DFT results

monoclinic Rb2Ag2CaBr6 [C2/m]
functional: r2SCAN+rVV10 shifted to the HSE06 gap
n(0): 1.79
electronic dielectric constant: 3.20
refractive index at 589 nm: 1.83
birefringence in the long-wavelength limit: 0.071
birefringence value (Δn) at λ = 589 nm: 0.078
ν_d: 27

TlI-type AgCl [Cmcm]
functional: r2SCAN shifted to the HSE06 gap
n(0): 2.14
electronic dielectric constant: 4.57
refractive index at 589 nm: 2.21
birefringence in the long-wavelength limit: 0.095
birefringence value (Δn) at λ = 589 nm: 0.107
E_onset (direct absorption, α = 1/μm): 3.78 eV
experiment: AgCl (Fm-3m): refractive index = 2, electronic permittivity = 3.97

orthorhombic Na2YMoO4(PO4) [Ibca]
functional: r2SCAN shifted to the HSE06 gap
n(0): 1.73
electronic dielectric constant: 3.01
refractive index at 589 nm: 1.76
birefringence in the long-wavelength limit: 0.046
birefringence value (Δn) at λ = 589 nm: 0.049
ν_d: 39

trigonal Cs3CdMn2Cl9 [P-3m1]
functional: r2SCAN+U+rVV10 shifted to the HSE06 gap
n(0): 1.80
electronic dielectric constant: 3.23
refractive index at 589 nm: 1.83
birefringence in the long-wavelength limit: 0.000
birefringence value (Δn) at λ = 589 nm: 0.001
ν_d: 35

ZnV2Te2O10 [P-1]
functional: r2SCAN shifted to the HSE06 gap
n(0): 2.36
electronic dielectric constant: 5.57
refractive index at 589 nm: 2.50
birefringence in the long-wavelength limit: 0.243
birefringence value (Δn) at λ = 589 nm: 0.316
ν_d: 12

RbCeZnTe3 [Cmcm]
functional: r2SCAN+rVV10 shifted to the HSE06 gap
n(0): 2.37
electronic dielectric constant: 5.62
refractive index at 589 nm: 2.52
birefringence in the long-wavelength limit: 0.132
birefringence value (Δn) at λ = 589 nm: 0.173
E_onset (direct absorption, α = 1/μm): 2.98 eV

Cu2ZrTe2S [C2/m]
functional: r2SCAN shifted to the HSE06 gap
n(0): 3.38
electronic dielectric constant: 11.4
refractive index at 589 nm: 3.87
birefringence in the long-wavelength limit: 0.348
birefringence value (Δn) at λ = 589 nm: 0.603
E_onset (direct absorption, α = 1/μm): 1.01 eV

tetragonal InPTe4 [P-42c]
functional: r2SCAN+rVV10 shifted to the HSE06 gap
n(0): 3.05
electronic dielectric constant: 9.30
refractive index at 589 nm: 3.92
birefringence in the long-wavelength limit: 0.120
birefringence value (Δn) at λ = 589 nm: 0.075
E_onset (direct absorption, α = 1/μm): 1.69 eV

Cs3KTh2S6 [C2/m]
functional: r2SCAN+rVV10 shifted to the HSE06 gap
n(0): 2.10
electronic dielectric constant: 4.40
refractive index at 589 nm: 2.19
birefringence in the long-wavelength limit: 0.089
birefringence value (Δn) at λ = 589 nm: 0.105
ν_d: 16

rhombohedral NaNdTe2 [R-3m]
functional: r2SCAN+rVV10 shifted to the HSE06 gap
n(0): 2.64
electronic dielectric constant: 6.96
refractive index at 589 nm: 3.02
birefringence in the long-wavelength limit: 0.169
birefringence value (Δn) at λ = 589 nm: 0.310
E_onset (direct absorption, α = 1/μm): 2.74 eV

rhombohedral CuInAl4S8 [R3m]
functional: r2SCAN shifted to the HSE06 gap
n(0): 2.47
electronic dielectric constant: 6.10
refractive index at 589 nm: 2.61
birefringence in the long-wavelength limit: 0.016
birefringence value (Δn) at λ = 589 nm: 0.015
E_onset (direct absorption, α = 1/μm): 2.39 eV

monoclinic Na3YI6 [C2]
functional: r2SCAN+rVV10 shifted to the HSE06 gap
n(0): 1.92
electronic dielectric constant: 3.69
refractive index at 589 nm: 1.98
birefringence in the long-wavelength limit: 0.006
birefringence value (Δn) at λ = 589 nm: 0.007
ν_d: 21

orthorhombic BiInSn2Se5 [Cmc21]
functional: r2SCAN+rVV10 shifted to the HSE06 gap
n(0): 3.63
electronic dielectric constant: 13.2
refractive index at 589 nm: 5.15
birefringence in the long-wavelength limit: 0.356
birefringence value (Δn) at λ = 589 nm: 1.213
E_onset (direct absorption, α = 1/μm): 1.53 eV

margarite (CaAl4Si2O10(OH)2)
functional: r2SCAN shifted to the HSE06 gap
n(0): 1.62
electronic dielectric constant: 2.63
refractive index at 589 nm: 1.63
birefringence in the long-wavelength limit: 0.009
birefringence value (Δn) at λ = 589 nm: 0.009
ν_d: 79
experiment: refractive index = 1.643 (margarite, at 589 nm), size of the birefringence = 0.013 (margarite, single crystal, at 589 nm)

tetragonal Na2MnGeS4 [I-4]
functional: r2SCAN shifted to the HSE06 gap
n(0): 2.06
electronic dielectric constant: 4.24
refractive index at 589 nm: 2.14
birefringence in the long-wavelength limit: 0.049
birefringence value (Δn) at λ = 589 nm: 0.047
ν_d: 17

trigonal BaGaSiH [P3m1]
functional: r2SCAN shifted to the HSE06 gap
n(0): 3.58
electronic dielectric constant: 12.8
refractive index at 589 nm: 4.34
birefringence in the long-wavelength limit: 0.465
birefringence value (Δn) at λ = 589 nm: 0.846
E_onset (direct absorption, α = 1/μm): 1.54 eV

triclinic C14H32Cl8Fe2N4O6 [P-1]
functional: r2SCAN+rVV10 shifted to the HSE06 gap
n(0): 1.68
electronic dielectric constant: 2.83
refractive index at 589 nm: 1.72
birefringence in the long-wavelength limit: 0.026
birefringence value (Δn) at λ = 589 nm: 0.031
ν_d: 26

monoclinic CsLiPu2F8 [P2/m]
functional: r2SCAN shifted to the HSE06 gap
n(0): 1.53
electronic dielectric constant: 2.34
refractive index at 589 nm: 1.54
birefringence in the long-wavelength limit: 0.027
birefringence value (Δn) at λ = 589 nm: 0.031
ν_d: 52

orthorhombic LiTl2MnCl5 [Cmc21]
functional: r2SCAN+U+rVV10 shifted to the HSE06 gap
n(0): 1.95
electronic dielectric constant: 3.81
refractive index at 589 nm: 2.01
birefringence in the long-wavelength limit: 0.033
birefringence value (Δn) at λ = 589 nm: 0.041
ν_d: 23

monoclinic Cs2Rb3UO6 [C2/m]
functional: r2SCAN shifted to the HSE06 gap
n(0): 2.24
electronic dielectric constant: 5.00
refractive index at 589 nm: 1.96
birefringence in the long-wavelength limit: 0.337
birefringence value (Δn) at λ = 589 nm: 0.477
E_onset (direct absorption, α = 1/μm): 0.90 eV

hexagonal Rb3Se2S [P-62m]
functional: r2SCAN+rVV10 shifted to the HSE06 gap
n(0): 1.85
electronic dielectric constant: 3.44
refractive index at 589 nm: 1.93
birefringence in the long-wavelength limit: 0.293
birefringence value (Δn) at λ = 589 nm: 0.337
E_onset (direct absorption, α = 1/μm): 3.88 eV

K3GdBr6 [C2]
functional: r2SCAN+rVV10 shifted to the HSE06 gap
n(0): 1.60
electronic dielectric constant: 2.57
refractive index at 589 nm: 1.62
birefringence in the long-wavelength limit: 0.009
birefringence value (Δn) at λ = 589 nm: 0.010
ν_d: 43